1. Sc3InN4 (space group Pm-3m): LDA (remark: without LO-TO splitting) highest phonon wavenumber at q = 0 (without LO–TO splitting) 545 cm^-1
2. Lu3In3SiF22 (space group R-3): r²SCAN (remark: without LO-TO splitting) highest phonon wavenumber at q = 0 (without LO–TO splitting) 733 cm^-1
3. TaWMo2 (space group P2/m): EAM (force field) (remark: without LO-TO splitting) highest phonon wavenumber at q = 0 (without LO–TO splitting) 255 cm^-1
4. TaNbCN (space group P3m1): PBEsol (remark: without LO-TO splitting) highest phonon wavenumber at q = 0 (without LO–TO splitting) 664 cm^-1
5. PbSi3 (space group R3m), on the lattice of SnSi3: LDA (remark: without LO-TO splitting) highest phonon wavenumber at q = 0 (without LO–TO splitting) 482 cm^-1
6. B2 AuZn (space group Pm-3m), under an applied pressure of 20 GPa: r²SCAN (remark: without LO-TO splitting) highest phonon wavenumber at q = 0 (without LO–TO splitting) 187 cm^-1
7. Ni3Sn2Te2 (space group R-3m): PBEsol (remark: without LO-TO splitting) highest phonon wavenumber at q = 0 (without LO–TO splitting) 288 cm^-1
8. PbCuScS3 (space group P21/m): r²SCAN (remark: without LO-TO splitting) highest phonon wavenumber at q = 0 (without LO–TO splitting) 311 cm^-1
9. alpha-quartz SiO2, +1.2% uniaxial strain parallel to [0001]: PBEsol (remark: without LO-TO splitting) highest phonon wavenumber at q = 0 (without LO–TO splitting) 1143 cm^-1 [experiment: unstrained SiO2 (P3221): highest zone-centre phonon 1157 cm⁻¹ (1.5 K, infrared reflectivity fit)]
10. Ge2PBr (space group Pmn21): LDA (remark: without LO-TO splitting) highest phonon wavenumber at q = 0 (without LO–TO splitting) 371 cm^-1
11. NbReS4 (space group P-6m2): PBE+D3(BJ) (remark: without LO-TO splitting) highest phonon wavenumber at q = 0 (without LO–TO splitting) 417 cm^-1
12. Rb2Ti6O13 (space group C2/m): HSE06 (remark: without LO-TO splitting) highest phonon wavenumber at q = 0 (without LO–TO splitting) 975 cm^-1